{"compound": "fluorite-type PtIn2(110)/cubic LaAlO3(110)", "method": "r2SCAN+rVV10", "shortest film–substrate distance [angstrom]": 2.16, "interface dipole [eV]": 0.60}
{"compound": "C6H16Ag2Br4N2", "space_group": "P21/c, monoclinic", "method": "r2SCAN+rVV10", "C11 [GPa]": 19.0, "C12 [GPa]": 12.7, "C13 [GPa]": 12.1, "C22 [GPa]": 31.5, "C23 [GPa]": 15.2, "C33 [GPa]": 34.7}
{"compound": "PtxIr1−xS2 (x = 0.952)", "space_group": "P-3m1, trigonal", "system": "randomly substituted solid solution", "method": "r2SCAN+rVV10", "E_form [eV/atom]": -0.4}
{"compound": "polar orthorhombic HfO2", "space_group": "Pca21, orthorhombic", "method": "r2SCAN", "average phonon frequency of the Hf atoms [1/cm]": 165, "average phonon frequency of the O atoms [1/cm]": 469}
{"compound": "Cu2PdIn", "space_group": "F-43m", "method": "r2SCAN", "imaginary part of the dielectric constant due to interband transitions at 0.5 eV": 5.3, "imaginary part of the dielectric constant due to interband transitions at 0.75 eV": 1.7, "imaginary part of the dielectric constant due to interband transitions at 1 eV": 0.94, "imaginary part of the dielectric constant due to interband transitions at 1.25 eV": 0.60, "imaginary part of the dielectric constant due to interband transitions at 1.5 eV": 0.40, "imaginary part of the dielectric constant due to interband transitions at 2 eV": 3.3}
{"compound": "CH6F6N3As", "space_group": "R-3m, rhombohedral", "method": "r2SCAN+D3(BJ)", "lowest optical-branch frequency at the BZ center (negative for an imaginary mode) [1/cm]": 48.22}
{"compound": "SrIrP", "space_group": "P213", "system": "holes", "method": "r2SCAN + spin-orbit coupling", "remark": "The undoped crystal's own electrons and holes change the coefficient by 10 μV/K or more up to 10²¹ per cm³ at 300 K, up to 10²¹ at 600 K and up to 10²¹ at 900 K, and the second set's often at heavier doping and lower temperature too. Those values hang on the overlap, and on giving electrons and holes the same relaxation time. r2SCAN can close a real gap. HSE06 gives these bands no gap", "max. power factor/τ (T = 300 K) [×10¹⁰ W/(m K² s)]": 0.10, "max. power factor/τ (T = 600 K) [×10¹⁰ W/(m K² s)]": 0.53, "max. power factor/τ (T = 900 K) [×10¹⁰ W/(m K² s)]": 1.8}
{"compound": "InSeO4H", "space_group": "P-1, triclinic", "system": "V_O, 2i site at (0.14, 0.16, 0.71)", "method": "DD-RSH-CAM", "(+2/+1) CTL above the VBM [eV]": 2.32, "(+2/+1) CTL below the CBM [eV]": 4.56, "(+1/0) CTL above the VBM [eV]": 3.62, "donor ionization energy (+1/0) [eV]": 3.27}
{"compound": "InBiO4", "space_group": "Cmmm, orthorhombic", "method": "r2SCAN", "G [GPa]": 65.1, "modulus of elasticity in tension [GPa]": 172, "transverse contraction ratio": 0.32, "density [g/cc]": 8.03, "B [GPa]": 152, "universal anisotropic index": 2.4}
{"compound": "Pd3NiGe4", "space_group": "Pm", "method": "r2SCAN", "E_form [eV/atom]": -0.4}
{"compound": "PbO", "space_group": "Pmn21, orthorhombic", "method": "r2SCAN and r2SCAN+rVV10", "remark": "signs depend on the cell's orientation", "ionic contribution to the electro-optic coefficient r33 [pm/V]": -17.8, "ionic contribution to the electro-optic coefficient r13 [pm/V]": -8.12, "ionic contribution to the electro-optic coefficient r51 [pm/V]": -3.93, "ionic contribution to the electro-optic coefficient r23 [pm/V]": 0.23, "ionic contribution to the electro-optic coefficient r42 [pm/V]": 0.38}
{"compound": "La6CSe3S2", "space_group": "C2/m, monoclinic", "method": "r2SCAN+rVV10", "C44 [GPa]": 63.0, "C55 [GPa]": 63.6, "C66 [GPa]": 47.3, "C15 [GPa]": -25.2, "C25 [GPa]": 25.5, "C35 [GPa]": 0.5}
{"compound": "K2NiF4-type VSr2O4", "system": "(100) in-plane biaxial strain of +2.4%", "method": "r2SCAN+D3(BJ)-ATM", "atomic volume [Å^3/atom]": 13, "observed": "unstrained VSr2O4 (I4/mmm): volume = 13.22 Å³/atom (diffraction)"}
{"compound": "Pr(HCO2)3", "space_group": "R3m, rhombohedral", "method": "r2SCAN", "ε_inf": 2.91, "lattice contribution to the permittivity ε_latt": 3.79, "refractive index n": 1.71, "optical birefringence": 0.015, "reflectance in the transparent region below the gap": 0.068, "electronic polarizability αe [Å³ per formula unit]": 12.5}
{"compound": "SnZrS4", "space_group": "P21/m, monoclinic", "system": "2D form, 2L", "method": "MACE-MPA-0+D3(BJ) (machine-learned potential)", "energy of cleavage [J m⁻²]": 0.4}
{"compound": "CoAgSrF6", "space_group": "P42nm, tetragonal", "method": "r2SCAN+U", "net magnetic moment μ [μB/atom]": 0.0}
{"compound": "monoclinic Ga2O3", "system": "(Zn_Ga + H_i) complex", "method": "HSE06", "E_bind (energy cost of separating the pair) for Zn_Ga^0 + H_i^+1 -> (Zn_Ga–H_i)^+1 [eV]": 0.43, "E_bind (energy cost of separating the pair) for Zn_Ga^-1 + H_i^+1 -> (Zn_Ga–H_i)^0 [eV]": 0.74}
{"compound": "Cd4SeS3", "space_group": "Pmn21", "system": "holes", "method": "HSE06 + spin-orbit coupling", "(S²σ/τ)_max at T = 300 K subject to abs(S) ≥ 100 μV/K [×10¹⁰ W/(m K² s)]": 6.8}
{"compound": "Ta3TiSc4N8", "space_group": "R-3m, rhombohedral", "method": "r2SCAN", "dNN(Ti–N) [angstrom]": 2.17, "dNN(Ta–N) [angstrom]": 2.18, "dNN(Sc–N) [angstrom]": 2.22}
{"compound": "ScTiNi", "space_group": "Pnma", "method": "PBEsol", "lowest optical-branch frequency at the BZ center (negative for an imaginary mode) [1/cm]": 105.2}
{"compound": "Na3CaFe2P3O12", "space_group": "C2/c, monoclinic", "method": "r2SCAN+U, with HSE06's ε∞", "static dielectric constant ε0": 12}
{"compound": "ULi4O5", "space_group": "I4/m, tetragonal", "system": "C_O, at (0, 0, 0.5) on the 2b Wyckoff position", "method": "r2SCAN with HSE06 band edges", "number of unpaired electrons in the +4 charge state": 0.00, "number of unpaired electrons in the +3 charge state": 1, "number of unpaired electrons in the +2 charge state": 0.00, "number of unpaired electrons in the 0 charge state": 2, "number of unpaired electrons in the -1 charge state": 1, "number of unpaired electrons in the -2 charge state": 0.00}
{"compound": "Zn2Ag3Mg2", "space_group": "C2/m, monoclinic", "method": "r2SCAN", "G [GPa]": 25.9, "modulus of elasticity in tension [GPa]": 70.0, "transverse contraction ratio": 0.35, "density [g/cc]": 7.14, "B [GPa]": 79.8, "universal anisotropic index": 7.4}
{"compound": "BiZn4CsAs2", "space_group": "P4/mmm, tetragonal", "system": "[001] axis strained uniaxially by +1%", "method": "HSE06", "lowest optical-branch frequency at the BZ center (negative for an imaginary mode) [1/cm]": -38.98}